Computed values

## La3Al (Pm-3m, No. 221)
anisotropic Eliashberg theory in r²SCAN results
Tc (anisotropic Eliashberg, r2SCAN): 15.6 K
experiment: superconducting temperature 6.06 K (roughly, by heat capacity, on a single crystal)